Cr2AlC MAX phase | r2SCAN, at 300 K with vibrations | mean atomic volume at T = 300 K (r²SCAN, lattice vibrations included): 11.42 Å^3/atom
FeSi-type RuSi | r2SCAN, at 300 K with vibrations | mean atomic volume at T = 300 K (r²SCAN, lattice vibrations included): 13.11 Å^3/atom
AgGaTe2 [I-42d] | r2SCAN, at 300 K with vibrations | mean atomic volume at T = 300 K (r²SCAN, lattice vibrations included): 30.99 Å^3/atom [observed: volume = 29.51 Å³/atom (diffraction)]
PdGeO4 [P2/m, monoclinic] | r2SCAN, at 300 K with vibrations | mean atomic volume at T = 300 K (r²SCAN, lattice vibrations included): 10.05 Å^3/atom